Simulation summary

Compound & Space group & Case & Method & Remark & Result & expt. \\
\hline
foordite tin niobate & - & r²SCAN-relaxed geometry & G0W0 from PBE & - & calculated band gap 3.1 eV & band gap 2.3 eV \\
Ag$_{6}$CaLa$_{2}$ & P6/mmm & - & DFT (PBEsol) & - & cell volume per atom 23 Å³ per atom & - \\
Mg$_{2}$Pb$_{2}$S$_{3}$Se & Pmm2 & - & HSE06 hybrid DFT & - & lowest zone-center optical phonon frequency (negative if imaginary) -55.03 cm⁻¹ & - \\
TiNiCuAl & F-43m & -0.5% biaxial strain in the (001) plane & r²SCAN+rVV10 & - & cell volume per atom 13 Å³ per atom & - \\
Ag$_{2}$F$_{8}$RbTi & P$\bar{1}$ & - & r2SCAN meta-GGA & - & spontaneous magnetization 0.059 T & - \\
Cu$_{3}$Sn$_{5}$Sr$_{2}$ & Ibam & - & r2SCAN meta-GGA & - & N_4d(E$_{F}$) of Sr in states/(eV·Sr atom) 0.27; N_3d(E$_{F}$) of Cu in states/(eV·Cu atom) 0.11; N_5s(E$_{F}$) of Sn in states/(eV·Sn atom) 0.062; N_5p(E$_{F}$) of Sn in states/(eV·Sn atom) 0.41 & - \\
KO$_{8}$S$_{2}$V & C2/m & temperature: 300 K & r²SCAN+U & - & force from third-order IFCs as % of that from second-order IFCs at classical thermal displacements 14 & - \\
InMg$_{2}$N$_{4}$P & Pmn2$_{1}$ & $\mathrm{Va_{In}}$ defect, chemical potential limit: equilibrium with host decomposition phases & r²SCAN with HSE06 band edges & - & midgap formation energy 5.24 eV & - \\
AlAs$_{5}$B$_{2}$Ga$_{2}$ & Cm & $\mathrm{Ge_{B}}$ defect (site 1 of 2), 1 out of 12 & DFT-LDA & doubtful: it includes the strain energy of another functional's geometry & substitutional energy 0.1 eV & - \\
Li$_{2}$S$_{2}$Se$_{2}$SiZn & C2 & - & r2SCAN meta-GGA & - & E$_{form}$ -1.1 eV atom⁻¹ & - \\
AlO$_{3}$Si & P$\bar{3}$1m & - & r2SCAN meta-GGA & - & ρ 3.19 g/cm3; formation energy ΔE$_{cp}$ relative to the most competing phases 82 meV/atom; cohesive energy 6.29 eV atom⁻¹ & - \\
AgIn$_{2}$SbTe$_{2}$ & I$\bar{4}$m2 & - & HSE06 + spin-orbit coupling & - & intrinsic Seebeck coefficient along the a axis at room temperature -373 uV/K; intrinsic Seebeck coefficient along the a axis at 600 K -190 uV/K; intrinsic Seebeck coefficient along the a axis at 900 K -130 uV/K; thermoelectric power of the undoped crystal parallel to the c axis at 600 K -192 uV/K; thermoelectric power of the undoped crystal parallel to the c axis at 900 K -137 uV/K & - \\
Ti$_{5}$Zn$_{3}$ & P4/mmm & - & r2SCAN meta-GGA & - & ρ × λ (worst axis) 28.9 ×10⁻¹⁶ Ω m²; current spin polarisation P -7 % & - \\
C$_{12}$H$_{8}$Cl$_{2}$N$_{2}$Pb & C2/c & - & r²SCAN + spin-orbit coupling & - & r2SCAN gap with SOC 2.41 eV & - \\
zirconium germanate & I4$_{1}$/a & $\mathrm{Ho_{Zr}}$ defect & r²SCAN with HSE06 band edges & further charges may be stable; 4f levels left out & (0/-1) charge transition level above the VBM 0.89 eV; (0/-1) charge transition level below the CBM 4.88 eV & - \\
Pt$_{2}$Rh$_{2}$Ti$_{3}$ & C2/m & - & r2SCAN meta-GGA & - & total DOS at the Fermi energy calculated with SOC 0.70 per eV per atom; atomization energy per atom with SOC 5.85 eV atom⁻¹ & - \\